Computed values

Task: estimate the r2SCAN+U result for monoclinic Mo₂YLi₃O₆ [C2/m].
Answer: volume 11 Å³/atom

Task: estimate the r2SCAN+rVV10 result for rhombohedral BaNa₄Te₂ [R3̄m].
Answer: volume 38 Å³/atom

Task: estimate the DFT (r2SCAN) result for aluminum.
Answer: volume 16 Å³/atom
Measurements on it find a volume of 16.41 Å³/atom (diffraction).

Q: What does DFT (PBEsol) give for tetragonal Al₂Ir [P4/mmm]?
A: The volume is 17 Å³/atom.

Q: What does hybrid DFT (HSE06) give for trigonal MgSr₂F₆ [P3̄m1]?
A: The volume is 13 Å³/atom.

Q: What does r2SCAN+U+rVV10 give for tetragonal MnCsCl₄ [P4/mmm]?
A: The volume is 30 Å³/atom.

Q: What does DFT (r2SCAN) give for orthorhombic CuPt₇Zr₄Sc₄ [Cmmm] (non-spin-polarized)?
A: The volume is 18 Å³/atom.

Q: What does PET-MAD-S 1.6 (machine-learned potential) give for delafossite AgInO2 [R-3m]?
A: The volume is 15 Å³/atom.
Experimentally, AgInO2 (R-3m) has a volume of 14.63 Å³/atom (diffraction).

Task: estimate the DFT (PBEsol) result for tetragonal CoLaGe [P4/nmm].
Answer: volume 20 Å³/atom
In the lab, CoLaGe (P4/nmm) shows a volume of 20.60 Å³/atom (diffraction).

Task: estimate the DFT (r2SCAN) result for Ag2Ga [P-6m2].
Answer: volume 17 Å³/atom

Q: What does r2SCAN+rVV10 give for orthorhombic Tl₂K₂RbCl₅ [Immm]?
A: The volume is 32 Å³/atom.

Task: estimate the DFT (r2SCAN) result for Na2O [Fm-3m].
Answer: volume 14 Å³/atom
When it is measured, the volume is 14.25 Å³/atom (diffraction).